Crystal & Space group & Theory & Remark & Result & experiment \\
\hline
ZnIr$_2$Co & R3m, No. 160 & DFT (r2SCAN) & - & single-crystal elastic constant C11 461 GPa; single-crystal elastic constant C12 147 GPa; single-crystal elastic constant C13 155 GPa; single-crystal elastic constant C33 449 GPa; single-crystal elastic constant C44 87.7 GPa; single-crystal elastic constant C14 -25.2 GPa & - \\
GaInMg$_2$ & P4/mmm, No. 123 & r2SCAN+rVV10 & - & E$_f$ -0.13 eV/atom & - \\
MgGa2GeN4 & I-42m & PET-OMAD-S (machine-learned potential) & without LO-TO splitting & maximum zone-center phonon frequency (no LO-TO splitting) 695 cm^-1 & - \\
beta-beryllium monoxide & - & DFT-LDA & - & volume 7.0 Å3/atom & volume 6.97 Å³/atom (diffraction) \\
3C-Ag(110)/tetragonal AgGaSe$_2$(101) & - & r2SCAN+rVV10 & - & shortest interatomic distance across the interface 2.62 Å; interface dipole -0.783 eV & - \\
TlCaO$_6$I & P312, No. 149 & r2SCAN+D3(BJ)-ATM & - & lowest Γ-point phonon frequency excluding acoustic modes (imaginary reported as negative) 45.85 cm^-1; ⟨ε$_∞$⟩ 3.684; directionally averaged long-wavelength refractive index 1.919 & - \\
cubic CdS(100)/cubic InP(100) junction, lattice match 2 & - & r2SCAN+rVV10 with HSE06 band edges & - & valence-band edge of CdS above that of InP -0.59 eV & the interface of InP with CdS: valence band offset 0.77 eV (InP's edge is the higher, (110) face, crystalline CdS on InP(110), photoemission) \\
amorphous silicon barium oxide (Ba/(Si+Ba) = 0.38) & - & r2SCAN+rVV10 & a learned potential made the glass & clamped-ion relative permittivity 2.68; ε(0) 9.08 & - \\